We ran r2SCAN+U+rVV10 on V₂Br₃Cl (space group C2/m, #12) and found that its net magnetic moment is 0.00 μB/atom.

When La₆PdSn₂ (space group P6̄2m, #189) is calculated with r2SCAN, the net magnetic moment is 0.00 μB/atom.

We ran r2SCAN+D4 on Y2HfC2 (space group P-3m1) (remark: the magnetic order is undecided) and found that its net magnetic moment is 0.08 μB/atom.

When YCr₂As₃ (space group P2₁/m, #11) is calculated with r2SCAN+rVV10, the net magnetic moment is 0.00 μB/atom.

We ran r2SCAN on PrSCl (space group P4/nmm) and found that its net magnetic moment is 0.67 μB/atom.

We ran r2SCAN+U on Bi2FeCrO6 (space group P21) and found that its net magnetic moment is 0.00 μB/atom.

We ran r2SCAN+U on AgCuPuO₅ (space group C2/c, #15) and found that its net magnetic moment is 0.00 μB/atom.

We ran r2SCAN on AgPb(CO₃)₂ (space group C2/c, #15) and found that its net magnetic moment is 0.00 μB/atom.

We ran r2SCAN on FeCo₂ (space group P3̄m1, #164) and found that its net magnetic moment is 2.22 μB/atom.

We ran r2SCAN+rVV10 on V₂WO₈ (space group Pmmn, #59) and found that its net magnetic moment is 0.00 μB/atom.

When Mn₂Fe₅Al (space group I4/mmm, #139) is calculated with PBEsol+SOC, the net magnetic moment is 1.20 μB/atom.

When Sc₅Ni (space group C2/m, #12) is calculated with r2SCAN, the net magnetic moment is 0.17 μB/atom.

When La₂MnRh₂ (space group Immm, #71) is calculated with r2SCAN, the net magnetic moment is 0.00 μB/atom.

When Bi₄Te₃Se₃ (space group R3m, #160) is calculated with HSE06+D3, the net magnetic moment is 0.00 μB/atom.

We ran r2SCAN+rVV10 on Cs3Ce2AcS6 (space group C2/m) and found that its net magnetic moment is 0.00 μB/atom.

When VCo₆Si (space group P4/mmm, #123) is calculated with r2SCAN, the net magnetic moment is 0.83 μB/atom.

We ran r2SCAN on AgAlSe₂ (silver aluminum selenide) (space group P2₁2₁2₁, #19) and found that its net magnetic moment is 0.00 μB/atom.

We ran r2SCAN on Mn7Sn (space group I4/mmm) (remark: not the ground state; doubtful) and found that its net magnetic moment is 1.31 μB/atom.

When CuGe₂Sb₂ (space group P3m1, #156) is calculated with r2SCAN+rVV10, the net magnetic moment is 0.00 μB/atom.

When Mn₃Fe₂Cr(PO₄)₆ (space group P1, #1) is calculated with r2SCAN+U, the net magnetic moment is 0.36 μB/atom.

We ran r2SCAN+U on RbCeSi₂O₆ (space group C2/c, #15) and found that its net magnetic moment is 0.10 μB/atom.

When CdZnSn2As4 (space group I-4) is calculated with HSE06+D3, the net magnetic moment is 0.00 μB/atom.

When YFe₃ (space group P6₃/mmc, #194) is calculated with r2SCAN, the net magnetic moment is 1.62 μB/atom. Experiment gives YFe3 (R-3m) a saturation moment per atom of 1.33 μB (2 K, SQUID magnetometry).

When CaMnCuC (space group P4/nmm, #129) is calculated with r2SCAN, the net magnetic moment is 0.51 μB/atom.

When Zr₃Ti₃N (space group Fd3̄m, #227) is calculated with r2SCAN, the net magnetic moment is 0.40 μB/atom.

When Ni₂PtF₆ (space group P4₂/mnm, #136) is calculated with r2SCAN+U, the net magnetic moment is 0.00 μB/atom.

We ran r2SCAN on VNi₄Pt₃ (space group I4/mmm, #139) and found that its net magnetic moment is 0.04 μB/atom.

When CoAl7W8O32 (space group Cm) is calculated with r2SCAN+U, the net magnetic moment is 0.00 μB/atom.

When Ba₄RhCu₂Zn (space group P6̄m2, #187) is calculated with r2SCAN+rVV10, the net magnetic moment is 0.00 μB/atom.

We ran r2SCAN+rVV10 on Cs2Pd3US6 (space group Fmmm) and found that its net magnetic moment is 0.17 μB/atom.

When HfTiCrMn₃ (space group P6₃mc, #186) is calculated with r2SCAN, the net magnetic moment is 0.61 μB/atom.

We ran SCAN on Ti₃Mg₅ (space group Pmmm, #47) and found that its net magnetic moment is 0.52 μB/atom.